First-principles data

## K3AgCl4 (space group Pm-3m)
GGA-PBE results
computed band-gap energy: 1.94 eV

## PbBi12O20 (space group I23)
DD-r2SCANH with spin-orbit coupling results
computed band-gap energy: 3.40 eV

## AlCr₂VC₂ (space group P6₃/mmc)
r²SCAN results
computed band-gap energy: 0.00 eV

## Pb₂K₂Si₂O₇(10-10) slab (space group P-3), 9.9 Å thick layer
HSE06+D3(BJ) results
computed band-gap energy: 4.21 eV

## Zn₂KRb₂F₇ (space group I4/mmm)
HSE results
computed band-gap energy: 6.66 eV

## AcCs₂IO₆ (space group Fm-3m)
HSE results
computed band-gap energy: 4.41 eV

## YReB2 (space group Pnma)
r2SCAN+rVV10 results
computed band-gap energy: 0.00 eV

## InScOCl₂ (space group Cmcm)
HSE results
computed band-gap energy: 3.29 eV

## white tin (Sn), biaxial ε∥ = -0.8%, (001) plane
GGA-PBEsol results
computed band-gap energy: 0.00 eV
observed: unstrained Sn (I41/amd): band gap = 0 eV (a metal, no gap)

## Tl2BrCl (space group Amm2)
G0W0 with spin-orbit coupling results
computed band-gap energy: 3.41 eV

## Ba2Cu2MgS4 (space group Fddd)
r2SCAN+rVV10 results
computed band-gap energy: 0.00 eV

## In₃P₂As (space group Cc), uniaxial ε_[001] = +1%, ε⊥ = 0
PBEsol+D3(BJ) results
computed band-gap energy: 0.18 eV